| crystal | symmetry | case | method | remark | result | experiment |
|---|---|---|---|---|---|---|
| Zr3Fe8Al | P3m1 | - | r2SCAN | - | Zr 4d contribution to N(EF) in states per eV per Zr atom 0.37; Fe 3d contribution to N(EF) in states per eV per Fe atom 0.40; Al 3p contribution to N(EF) in states per eV per Al atom 0.27 | - |
| Fe₉Ti₇O₂₄ | P1 | - | r²SCAN+U | - | stiffness coefficient c11 311 GPa; stiffness coefficient c12 128 GPa; stiffness coefficient c13 150 GPa; stiffness coefficient c22 257 GPa; stiffness coefficient c23 144 GPa; stiffness coefficient c33 272 GPa | - |
| CuMg₂GaSe₄ | I4̄2m | Ho on the Cu site | r²SCAN with HSE06 band edges | further charges may be stable; 4f levels left out | trap level Et − Ev (0/2+) 1.73 eV; trap depth Ec − Et (0/2+) 0.48 eV | - |
| Nd₃Ga₃Ge₂O₁₀S₃ | P6̄2c | - | LAK | - | enthalpy of formation -2.40 eV atom⁻¹ | - |
| AcWN3 | P4mm | - | HSE06 | - | total magnetic moment per atom 0.00 μB/atom | - |
| rhombohedral lanthanum oxide fluoride | - | - | r2SCAN | - | enthalpy of formation -4.16 eV atom⁻¹ | formation enthalpy = -1211 kJ/mol (powder, 298 K, oxide melt drop solution calorimetry) |
| TiSnO4 | Cm | - | r2SCAN | - | stiffness coefficient c44 82.5 GPa; stiffness coefficient c55 129 GPa; stiffness coefficient c66 76.0 GPa; stiffness coefficient c15 28.5 GPa; stiffness coefficient c25 67.9 GPa; stiffness coefficient c35 28.3 GPa | - |
| InGa₃Te₂Se₂ | R3m | - | LDA | - | cell volume per atom 27.4 Å^3/atom | - |
| AgScSnSe₃ | Pnma | - | r²SCAN+rVV10 | - | conduction-band effective mass along a 0.95 m_0; me*[010] 0.97 m_0; c-axis electron effective mass 1.7 m_0 | - |
| La₃Au₃BiSb₃ | R3m | - | HSE06 | - | cell volume per atom 28.9 Å^3/atom | - |
| Cs3KCd2Cl8 | P-3m1 | - | r²SCAN+rVV10 | - | ΔE_hull 79 meV atom⁻¹; E_coh per atom 3.09 eV atom⁻¹; volumetric mass density 3.22 g/cm^3 | - |
| LiSrLaF6 | P-6 | - | HSE06 | - | computed minimum direct band gap 9.47 eV; volumetric mass density 4.63 g/cm^3; E_hull (compound itself excluded from the hull) 49 meV atom⁻¹ | - |
| MgLaNi₂P₂ | P3̄m1 | (112̄0)-plane biaxial strain: -1% | LAK | - | density of states N(E) averaged over approximately EF ± 0.2 eV 0.456 states/eV per atom | - |
| Zn₂Cd₂Se₂TeS | P1 | - | PET-OMat-S+D3(BJ) (machine-learned potential) | - | lowest optical phonon frequency at Γ (imaginary shown as negative) 44.94 1/cm | - |
| 2D heterostructure CaI₂/PtSTe | - | - | r²SCAN+rVV10 with HSE06 band edges | - | conduction-band edge of CaI₂ above that of PtSTe 1.27 eV | - |
| Tl3V2Cl7 | Cmmm | - | r²SCAN+U+rVV10 | - | conduction-band effective mass along a 0.46 m_0; c-axis electron effective mass 0.59 m_0; me*[010] 1.7 m_0 | - |
| YAgTe₂ | P4̄2₁m | - | r2SCAN | - | (∂Eg/∂T)_V at 300 K -0.30 meV/K; zero-point vibrational correction to the bandgap without lattice expansion -38 meV; phonon-induced band gap shift at 300 K (fixed lattice, including zero-point motion) -110 meV | - |
| Yb₄OCl₆ | P6₃mc | - | r2SCAN | - | constant-volume specific heat capacity at 298 K 0.280 kJ/(kg K) | - |
| C12H13CdCl2N5 | P-1 | - | r²SCAN+rVV10 | - | electric field gradient (EFG) Vzz at cadmium nuclei -2.98 ×10²¹ V/m²; asymmetry parameter of the electric field gradient at Cd 0.59 | - |
| Bi₂MgTe₄ | R3̄m | - | r²SCAN+rVV10 | - | stiffness coefficient c11 72.3 GPa; stiffness coefficient c12 22.8 GPa; stiffness coefficient c13 19.4 GPa; stiffness coefficient c33 36.8 GPa; stiffness coefficient c44 18.0 GPa; stiffness coefficient c14 6.6 GPa | - |
| Ga3SbTe2 | P-3m1 | - | PBEsol | - | lowest optical phonon frequency at Γ (imaginary shown as negative) 59.12 1/cm; ρph(300 K) in the ab plane 16.93 μΩ-cm; phonon-limited resistivity along the c axis at 300 K 15.73 μΩ-cm; electron-phonon interaction constant lambda 0.663; 300 K electron mean free path 8.219 nm | - |
| CaGeTe₂ | Pm | - | r²SCAN+rVV10 shifted to the HSE06 gap | - | computed E_onset − Eg 0.07 eV; photon energy hν at the 10 per micron onset of direct absorption 1.52 eV; direct absorption coefficient at 589 nm 33 per μm; photovoltaic efficiency limit of a 0.5 μm film from direct optical transitions 31.4 % | - |
| monoclinic Ba₃P₁₄(101̄)/tetragonal Si₃Ge(112) [diamond structure (110)] heterostructure | - | - | r²SCAN+rVV10 with HSE06 band edges | - | valence-band edge of Ba₃P₁₄ above that of Si₃Ge -1.22 eV; conduction-band edge of Ba₃P₁₄ above that of Si₃Ge 0.387 eV | - |
| ZrSn₂S₂Se₄ | Cm | at a pressure of 1 GPa | r²SCAN+rVV10 | - | computed Eg^dir 1.063 eV | - |
| Ba₂BiPaS₆ | C2/m | - | r²SCAN+rVV10 shifted to the HSE06 gap | - | computed E_onset − Eg 0.08 eV; photon energy hν at the 10 per micron onset of direct absorption 2.94 eV; direct absorption coefficient at 589 nm 0.00 per μm; photovoltaic efficiency limit of a 0.5 μm film from direct optical transitions 7.5 % | - |
| LiSnPS | Pca2₁ | - | r2SCAN | - | cell volume per atom 23.3 Å^3/atom | - |
| thallium(I) orthovanadate | Imm2 | holes in the valence band | r²SCAN + SOC | - | absolute Seebeck coefficient S(T = 900 K) at doping level N = 1e+18 cm⁻³ 726 uV/K; absolute Seebeck coefficient S(T = 900 K) at doping level N = 1e+19 cm⁻³ 528 uV/K; absolute Seebeck coefficient S(T = 900 K) at doping level N = 1e+20 cm⁻³ 332 uV/K; absolute Seebeck coefficient S(T = 900 K) at doping level N = 1e+21 cm⁻³ 155 uV/K | - |
| Hf₃Pt₄Bi₂Sb₂ | I4̄2m | - | r2SCAN | - | incompressibility 120 GPa | - |
| cubic Laves phase PuAl₂ | - | neutral Al-on-Pu antisite defect, 24-atom supercell | B3PW91 | doubtful: the moment doesn't fit the electron count, so bands are partly filled on this k-mesh | computed gap between the highest occupied and lowest unoccupied levels 0.000 eV; net μ_spin per cell 5.5 μB; largest local spin magnetic moment μ_spin 5.392 μB | - |
| mercury hydroxyfluoride (001) surface | P2₁2₁2₁ | OHF-terminated, with Hg beneath | r2SCAN | - | mean tensile surface stress (τ11 + τ22)/2 0.8 N/m | - |
| AgZn₅Al₄ | C2/m | - | r2SCAN | - | position of the reflectivity dip 470 nm; minimum reflectance of the dip 77 % | - |
| Mg₂ZnO₃ | I4/mmm | (100)-plane biaxial strain: -1% | mBJ | - | electron effective mass 0.39 m_0 | - |